DFT results

r2SCAN meta-GGA predicts that Ta2WN3 (R32) has a lowest optical phonon at the zone centre (negative if imaginary) of 164.7 cm⁻¹.

r2SCAN meta-GGA predicts that CsCd4S4Br (P3m1) has a net moment of 0.0 μB/atom.

When LiBeF3 (phase not stated) is measured, the formation enthalpy is -394.5 kcal/mol, or -3.421 eV/atom (298 K). r2SCAN+rVV10 predicts that tetragonal LiBeF₃ (P4̄2₁c, tetragonal) (spin-unpolarized) has an energy of formation of -3.4 eV/atom.

r2SCAN+rVV10 gives BaCdAsI (P-3m1) a density of 5.37 g/cm³, an energy above competing phases of 72 meV/atom and a cohesive energy of 3.23 eV/atom.

DFT (PBE) gives B1 HfC ((110) in-plane biaxial strain of -1.5%) a lowest optical phonon at the zone centre (negative if imaginary) of 433.3 cm⁻¹.

r2SCAN meta-GGA predicts that rhombohedral Ti₂W₂N₃ (R3̄m, rhombohedral) has a density of 11.34 g/cm³, a cohesive energy of 6.85 eV/atom and a states at Fermi level of 0.33 per eV per atom.

PET-MAD-S 1.6+D3(BJ) (machine-learned potential) gives a nanosheet of rhombohedral WS₂ (2L) a cleavage energy of 0.5 J/m2.

DFT (PBEsol) predicts that LiPtAl2 (Fm-3m) has a logarithmic mean energy of the phonons that couple of 21.0 meV and a product of λ and the phonons' mean square energy of 271 meV².

DFT (PBEsol) gives Mo3Ru2Al (P4/mmm) a density of 9.853 g/cm³, a mean distance to the nearest neighbour of 2.694 Å, a lattice constant a of 2.768 Å, a lattice constant c of 11.37 Å and a mean distance from the Mo site to its 12 nearest neighbours of 2.739 Å.

r2SCAN meta-GGA gives rhombohedral Zr₂Co₁₇ (R3̄m, rhombohedral) a density of 8.59 g/cm³, a cohesive energy of 4.90 eV/atom and a states at Fermi level of 0.76 per eV per atom.

Experimentally, Ta (Im-3m) has a volume of 18.06 Å³/atom (diffraction). DFT (PBE) predicts that cubic Ta (Im3̄m, cubic) has a volume of 18 Å³/atom.

r2SCAN, for the best-conducting or the mean polarisation gives LiSr2Mg3 (P63/mmc) an energy of the lowest plasmon for the best-conducting or the mean polarisation of 9.21 eV.

When unstrained TiO2 (anatase, I41/amd) is measured, the hole mass is 0.8 m_e. GFN1-xTB (tight binding) gives anatase TiO₂ ((001) in-plane biaxial strain of +2%, no out-of-plane cell relaxation) (remark: doubtful) a hole mass (harmonic mean over directions) of 1.229 m_e.

DFT (PBEsol) gives tetragonal Ga₃P₂N (I4̄m2, tetragonal) a shear modulus (Hill average) of 60.76 GPa, a Young's modulus (Hill average) of 152.9 GPa, an elastic constant C11 of 202.3 GPa, an elastic constant C12 of 42.10 GPa and an elastic constant C13 of 77.19 GPa.

rev-vdW-DF2 predicts that orthorhombic LiSbS₂ (Fdd2, orthorhombic) has a volume of 21 Å³/atom.

r2SCAN meta-GGA predicts that orthorhombic Zr₂Ir₂Zn (Immm, orthorhombic) has a density of 11.74 g/cm³, a cohesive energy of 6.21 eV/atom and a states at Fermi level of 0.84 per eV per atom.

r2SCAN+U fit to orders predicts that ilmenite-type NiMnO₃ (R3̄, rhombohedral) (transition: Curie) has a mean-field Curie temperature by the fit to orders of 307 K, a Curie-Weiss temperature by the fit to orders of -184 K, a magnon bandwidth by the fit to orders of 76 meV and a spin-wave stiffness by the fit to orders of 559 meV Å².

r2SCAN meta-GGA predicts that TiNiSi-type MnNiSi has a bulk modulus of 156 GPa.

LAK predicts that orthorhombic CoNiB₂ (Pmn2₁, orthorhombic) (-1.5% [100] uniaxial strain) has a density of states within about 0.2 eV of the Fermi level of 0.398 states/eV per atom.

r2SCAN+U predicts that triclinic Na₈Sr₃MgNi₄F₂₄ (P1, triclinic) has a density of 3.82 g/cm³ and an energy above competing phases of 32 meV/atom.

r2SCAN meta-GGA gives tetragonal Ba₂Co₂O₅ (I4/mmm, tetragonal) a density of 6.31 g/cm³, a cohesive energy of 5.02 eV/atom and a states at Fermi level of 0.30 per eV per atom.

HSE06 hybrid DFT gives CaBe2N2 (I4/mcm) a theoretical band gap of 3.7 eV.

DFT (PBE) predicts that hexagonal antiperovskite Ba₃BiN has an energy of formation of -0.8 eV/atom.

DFT-LDA gives ScGaN2 (R-3m) a mean electron mass of 0.49 m_e.